Calculated properties

AlSiO2N (Cc) was studied in r²SCAN, where its volume per atom equals 10.1 Å³/atom.
TlPaSiO5 (C2/c) was studied in r²SCAN, where its volume per atom equals 16.0 Å³/atom.
Cu3NiO5 (P-1) was studied in r2SCAN+U, where its volume per atom equals 10.6 Å³/atom.
Within WC, Ti2VSi3C6 (P3m1) (P = 8 GPa) is found to have a volume per atom of 11.0 Å³/atom.
Ir2AlSb3Te2 (Pc) was studied in r²SCAN, where its volume per atom equals 24.8 Å³/atom.
Within PBEsol, hexagonal WC (P-6m2) ((11-20) plane strained biaxially by -3%) is found to have a volume per atom of 9.9 Å³/atom. As measured, unstrained WC (P-6m2) has a volume of 10.38 Å³/atom (300 K, diffraction).
RbLi2BiBr3Cl3 (P1) (+0.5% biaxial strain in the (100) plane) was studied in PBEsol, where its volume per atom equals 31.6 Å³/atom.
Within GFN1-xTB (tight binding), Mo3S4Se2 (Cm) (remark: doubtful: it relaxed to a cell whose proportions differ from the given one's by over 8%) is found to have a volume per atom of 18.4 Å³/atom.